First-principles data

[r2SCAN] YHSe in P-6m2: atomic volume = 16.7 Å3/atom
[r2SCAN] MnFe₄CoSi₂ in Pmm2, orthorhombic: atomic volume = 11.1 Å3/atom
[r²SCAN+U] Mn₃Pd₇O₂₀ in P2/m, monoclinic: atomic volume = 11.1 Å3/atom
[r2SCAN] Li2TlLuO4 in I-4m2: atomic volume = 11.8 Å3/atom
[LAK] LiF (lithium fluoride): atomic volume = 7.9 Å3/atom [measured: volume 8.17 Å³/atom (diffraction)]
[r²SCANh] KV2O4 in Pmmn: atomic volume = 13.4 Å3/atom
[r²SCAN+rVV10] LaRh in Pm-3m, cubic: atomic volume = 22.6 Å3/atom
[r2SCAN] LaIn3 in Pm-3m: atomic volume = 27.1 Å3/atom
[PET-OMAD-S (machine-learned potential)] Rb (rubidium) in Im-3m, cubic, P = 6 GPa: atomic volume = 42.8 Å3/atom [measured: Rb (Im-3m) at ambient pressure: volume 88.14 Å³/atom (77 K, diffraction)]
[LDA] defect chalcopyrite cadmium thiogallate in I-4, tetragonal, P = 1.5 GPa: atomic volume = 20.6 Å3/atom [measured: CdGa2S4 (I-4) at ambient pressure: volume 22.37 Å³/atom (diffraction)]
[r2SCAN] LiBeSb in P6₃mc, hexagonal: atomic volume = 16.9 Å3/atom [measured: volume 16.78 Å³/atom (diffraction)]
[PBEsol] Pb2SnTiO6 in R3m: atomic volume = 13.0 Å3/atom
[PBE+U] Cu₅FeO₄ in Aea2, orthorhombic: atomic volume = 12.7 Å3/atom
[r2SCAN] TaMo in P4/nmm, tetragonal: atomic volume = 16.7 Å3/atom
[PBEsol] In4P3N in P-43m: atomic volume = 22.6 Å3/atom
[r2SCAN] SrIr2P2 in P3221: atomic volume = 18.6 Å3/atom